Within self-consistent phonons (a learned potential corrected by r²SCAN+rVV10, on DFT's structure as the potential relaxed it when warm), TlPbSCl (No. 63) (temperature: 300) is found to have a lowest static phonon frequency in the supercell at 300 K (SCPH, r2SCAN-corrected potential) of 5 1/cm, a lowest static phonon frequency among unit-cell-doubling modes at 300 K from SCPH using an r²SCAN-corrected interatomic potential of 7 1/cm, a lowest static optical phonon frequency at Γ (SCPH, r²SCAN-corrected potential, 300 K) of 19 1/cm, an anharmonicity measure σ at 300 K from SCPH with an r2SCAN-corrected potential of 0.45, a F_vib(300 K, SCPH, r2SCAN-corrected MLIP) of -77.4 meV atom⁻¹ and a SCPH phonon entropy Sph(300 K) from an ML potential with an r²SCAN correction of 199.2 J/(mol K).
ordered Cs₀.₅Rb₀.₅I (No. 166) (temperature: 300) was studied in self-consistent phonons (a learned potential corrected by r²SCAN+rVV10, on DFT's structure as the potential relaxed it when warm), where its lowest static phonon frequency in the supercell at 300 K (SCPH, r2SCAN-corrected potential) equals 14 1/cm, its lowest static phonon frequency among unit-cell-doubling modes at 300 K from SCPH using an r²SCAN-corrected interatomic potential equals 19 1/cm, its lowest static optical phonon frequency at Γ (SCPH, r²SCAN-corrected potential, 300 K) equals 48 1/cm, its anharmonicity metric σA (SCPH, T = 300 K, relaxed with an MLFF corrected to the r2SCAN+rVV10 level) equals 0.38, its F_vib(300 K, SCPH, r2SCAN-corrected MLIP) equals -106.6 meV atom⁻¹ and its SCPH phonon entropy Sph(300 K) from an ML potential with an r²SCAN correction equals 118.8 J/(mol K).
BiSBr (No. 62) (temperature: 300) was studied in self-consistent phonons (a learned potential corrected by r²SCAN+rVV10, on DFT's structure as the potential relaxed it when warm), where its lowest static phonon frequency in the supercell at 300 K (SCPH, r2SCAN-corrected potential) equals 16 1/cm, its lowest static phonon frequency among unit-cell-doubling modes at 300 K from SCPH using an r²SCAN-corrected interatomic potential equals 16 1/cm, its lowest static optical phonon frequency at Γ (SCPH, r²SCAN-corrected potential, 300 K) equals 23 1/cm, its anharmonicity measure σ at 300 K from SCPH with an r2SCAN-corrected potential equals 0.29, its F_vib(300 K, SCPH, r2SCAN-corrected MLIP) equals -50.1 meV atom⁻¹ and its SCPH phonon entropy Sph(300 K) from an ML potential with an r²SCAN correction equals 126.3 J/(mol K). In experiments on it, the standard entropy is 134 J/(mol K) (at 298 K, from decomposition pressures).
PbBrCl (No. 11) (temperature: 300) was studied in self-consistent phonons (a learned potential corrected by r²SCAN, on DFT's structure as the potential relaxed it when warm), where its lowest static phonon frequency in the supercell at 300 K (SCPH, r2SCAN-corrected potential) equals 17 1/cm, its lowest static phonon frequency among unit-cell-doubling modes at 300 K from SCPH using an r²SCAN-corrected interatomic potential equals 20 1/cm, its lowest static optical phonon frequency at Γ (SCPH, r²SCAN-corrected potential, 300 K) equals 34 1/cm, its degree of anharmonicity σ at 300 K from SCPH, as relaxed with a machine-learning potential corrected to r²SCAN equals 0.4, its F_vib(300 K, SCPH, r2SCAN-corrected MLIP) equals -72.4 meV atom⁻¹ and its SCPH phonon entropy Sph(300 K) from an ML potential with an r²SCAN correction equals 145.8 J/(mol K).